Task: estimate the DFT (PBEsol) result for tetragonal ordered RbLiSe0.5Te0.5 [P4mm, tetragonal].
Answer: V/N 28.6 Å³/atom

Task: estimate the r2SCAN+U+rVV10 result for monoclinic MoTl2CsCl8 [P2/m, monoclinic].
Answer: V/N 28.7 Å³/atom

Task: estimate the MACE-MPA-0+D3(BJ) (machine-learned potential) result for trigonal ordered Sb2S1.5SeTe0.5 [P3m1, trigonal] (+1.5% uniaxial strain parallel to [1-100]).
Answer: V/N 26.5 Å³/atom

As measured, BaAl2O4 (P6322) has a volume of 14.88 Å³/atom (diffraction).
Task: estimate the r2SCAN meta-GGA result for monoclinic BaAl2O4 (barium aluminate) [C2, monoclinic].
Answer: V/N 14.9 Å³/atom

Experiment gives SnRh (P213) a volume of 16.92 Å³/atom (diffraction).
Task: estimate the r2SCAN meta-GGA result for hexagonal SnRh [P6/mmm, hexagonal].
Answer: V/N 19.4 Å³/atom

Task: estimate the r2SCAN meta-GGA result for monoclinic ordered ZnGa1.5In1.5 [C2/m, monoclinic].
Answer: V/N 20.2 Å³/atom

Q: What does MS-PBEl give for MgCu5S5Se [P3m1] (+1.5% biaxial strain in the (0001) plane)?
A: The V/N is 19.1 Å³/atom.

Q: What does r2SCAN+rVV10 give for rhombohedral Ba8Sb3AsBr4 [R-3m, rhombohedral]?
A: The V/N is 40.8 Å³/atom.